We ran r2SCAN on monoclinic RuNi2Sc8 in C2/m (remark: metallic, and in good metals electrons carry most of the heat) and found that its ratio of bulk modulus to shear modulus is 3.01, its longitudinal elastic wave velocity (v_l) is 5.20 km s⁻¹, its speed of sound (transverse waves) is 2.50 km s⁻¹, its Debye velocity is 2.81 km s⁻¹, its θ_Debye is 310 K and its minimum lattice thermal conductivity is 0.78 W/(m K).

When fluorine-site oxygen in triclinic C20H10BF2N3S4 in P-1 (2i site at (0.4, 0.78, 0.13)) is calculated with r2SCAN+rVV10 with HSE06 band edges, the unpaired electron count at charge 0 is 1 and the unpaired electron count at charge -1 is 0.00.

We ran r2SCAN on monoclinic Zn3IrLa3 in C2/m and found that its interband contribution to ε_2 at 0.5 eV is 82, its interband contribution to ε_2 at 0.75 eV is 55, its interband contribution to ε_2 at 1 eV is 38, its interband contribution to ε_2 at 1.25 eV is 29, its interband contribution to ε_2 at 1.5 eV is 23 and its interband contribution to ε_2 at 2 eV is 18.

When tetragonal Al2NbTi5 in I4/mmm is calculated with r2SCAN, the Ti 3d orbital occupancy per atom is 2.9, the barycentre of the filled part of the Ti 3d band referenced to the Fermi energy is -1.24 eV, the Nb 4d orbital occupancy per atom is 4.5, the barycentre of the filled part of the Nb 4d band referenced to the Fermi energy is -1.38 eV, the Al 3p orbital occupancy per atom is 2.5 and the barycentre of the filled part of the Al 3p band referenced to the Fermi energy is -2.45 eV.

When monoclinic BiGaPd6Ba2 in C2/m is calculated with r2SCAN, the Ba 5p orbital occupancy per atom is 6.0, the barycentre of the filled part of the Ba 5p band referenced to the Fermi energy is -13.61 eV, the Pd 4d orbital occupancy per atom is 9.5, the barycentre of the filled part of the Pd 4d band referenced to the Fermi energy is -2.67 eV, the Ga 4s orbital occupancy per atom is 1.3 and the barycentre of the filled part of the Ga 4s band referenced to the Fermi energy is -6.82 eV.

When FrGeCl3 in R3m is calculated with r2SCAN+rVV10 shifted to the HSE06 gap, the calculated onset energy in excess of the band gap E_g is 0.02 eV, the absorption threshold for vertical transitions at α = 10 μm⁻¹ is 3.30 eV, the α_dir(589 nm) is 0.00 per μm and the limiting efficiency of a 0.5-micrometre-thick solar cell based on the direct absorption spectrum is 9.7 %.

When rhombohedral ordered Ga0.4Al0.6N in R3m is calculated with PET-OMAD-S (machine-learned potential) (remark: without LO-TO splitting), the top zone-centre optical mode is 811 cm⁻¹.

We ran r2SCAN on Zn7Ga3 in P-1 and found that its real dielectric function ε_1(633 nm) is -20 and its Im(ε) at 633 nm is 35.

When trigonal SnSi6C in P3m1 (at 5 GPa) is calculated with HSE06, the average DOS within approximately ±0.2 eV of the Fermi level is 0.115 states/eV per atom.

We ran r2SCAN on cubic Pt7Mg4Si6 in Im-3m and found that its interband contribution to ε_2 at 3 eV is 19 and its interband contribution to ε_2 at 5 eV is 9.4.

We ran r2SCAN's bands fitted to HSE06's (with spin-orbit coupling) on Cs3Sb2Br9 in P-3m1 (temperature: 300, bands: hse06, carriers: holes, doping: 19) and found that its energy gap E_g of the band structure used, at the HSE06+SOC level is 2.24 eV.

When orthorhombic GaScSr2O5 is calculated with r2SCAN, the Sc 3d orbital occupancy per atom is 1.2, the centroid of the occupied Sc 3d PDOS (E_VBM = 0) is -2.27 eV, the Ga 4s orbital occupancy per atom is 0.5, the centroid of the occupied Ga 4s PDOS (E_VBM = 0) is -5.74 eV, the Ga 4p orbital occupancy per atom is 0.8 and the centroid of the occupied Ga 4p PDOS (E_VBM = 0) is -3.36 eV.

When a random alloy of Ti0.75Fe2.25AlC in Pm-3m is calculated with r2SCAN, the formation energy from the elements is -0.16 eV/atom.

We ran r2SCAN with HSE06 band edges on a bismuth-site vacancy in tetragonal Bi4AgF13 in I-4 (remark: further charges may be stable) and found that its 0–0 transition energy for electron capture starting from charge state -2 is 3.82 eV, its structural relaxation energy after a defect of charge -2 captures an electron is 1.49 eV, its average phonon energy for electron capture in charge state -2 is 41 meV, its classical CC-diagram barrier to nonradiative electron trapping by a defect of charge -2 is 0.90 eV, its PL band maximum ħω_max for radiative capture of a CBM electron in charge state -2 is 2.32 eV and its emission FWHM at 300 K for electron capture in charge state -2 is 0.72 eV.

We ran r2SCAN+rVV10 with HSE06 band edges on C2/m MnPS3(001) on Pmn21 Cu2HgSiS4(110) and found that its barrier height for holes going from MnPS3 to Cu2HgSiS4 is -1.18 eV and its barrier height for electrons going from Cu2HgSiS4 to MnPS3 is 0.17 eV.

When EuZnIn in Imm2 is calculated with PBEsol, the magnetic moment per atom is 2.33 Bohr magnetons per atom. Experimentally, EuZnIn (alloy, Imma) has a saturation moment per atom of 2.333 μB (in a saturating field, 5 K, magnetisation).

We ran r2SCAN on hexagonal NbAlBa2O6 in P6_3mc and found that its modulus of rigidity is 92 GPa and its Young modulus is 231 GPa.

When tetragonal PbSrBr2Cl2 in P-4m2 is calculated with r2SCAN (remark: doubtful), the hole effective mass (harmonic mean over directions) is 1.235 m₀.

When tetragonal FeBaRb2O4 in I-4 is calculated with r2SCAN+U, the volume is 19.7 Å³/atom.

We ran r2SCAN on cubic Ga5MgO8 in F-43m and found that its minimum Ga–O interatomic distance is 1.98 Å and its minimum Mg–O interatomic distance is 1.99 Å.

We ran r2SCAN on HfTiAl in P-3m1 and found that its formation energy from the elements is -0.29 eV/atom.

We ran GW (G0W0 from r2SCAN) on monoclinic HgAg2SiSe3S in Cm and found that its calculated band gap is 1.31 eV.

When LaNiCu11 in C2/m is calculated with r2SCAN, the real dielectric function ε_1(633 nm) is -10 and the Im(ε) at 633 nm is 18.

When triclinic V2TaTiO6 in P1 is calculated with r2SCAN+U shifted to the HSE06 gap, the RI (long-wavelength limit) is 2.47, the optical permittivity ε_opt is 6.10, the refractive index at 589 nm is 2.90, the birefringence in the long-wavelength limit is 0.087, the Δn(589 nm) is 0.196 and the absorption threshold for vertical transitions at α = 1 μm⁻¹ is 2.24 eV.

When monoclinic Ca4SbAsI2 in P2/m is calculated with r2SCAN+rVV10, the VB1–VB2 splitting is 0.12 eV.

When KNiO2 in C2/m is calculated with r2SCANh (remark: the magnetic order is undecided), the magnetic moment per atom is 0.00 Bohr magnetons per atom.

We ran r2SCAN on trigonal IrSnSrO6 in P-31c (at a temperature of 600 K) and found that its median mean free path of heat-carrying phonons is 14 nm, its median group velocity v_g of the heat carriers is 2.4 km s⁻¹ and its median heat-carrier lifetime is 5.7 ps.

When orthorhombic Ru3CuNi2Pt2 in Fmmm is calculated with PBEsol, the volume is 12.9 Å³/atom.

We ran r2SCAN on Pt5Zn in C2/m and found that its unscreened Drude plasma frequency ħω_p is 5.88 eV, its minimum Drude plasma frequency over polarization directions is 4.32 eV, its quasi-static Q_LSPR (−ε_1/ε_2) at 633 nm is 0.86, its solar absorptance of an opaque sample is 25 %, its luminous transmittance of a 10 nm thick film is 21 % and its hyperbolic bandwidth is 0.00 eV.

When tetragonal FeLa2BaS5(112) in I4/mcm (terminated by a half-occupied layer of Fe2S2, with S beneath) is calculated with r2SCAN, the local moment on the iron atoms nearest the surface is 3.18 μ_B.

When the interface between Zr0.7Ti0.3O1.71N0.19 and 4H-SiC is calculated with r2SCAN with hybrid band edges (remark: a learned potential made the glass; this method failed a lab check: barrier for electrons), the barrier height for electrons going from 4H-SiC to Zr0.7Ti0.3O1.71N0.19 is -0.181 eV.

When tetragonal Sr4PBiO in I4mm is calculated with HSE06, the formation energy from the elements is -1.62 eV/atom.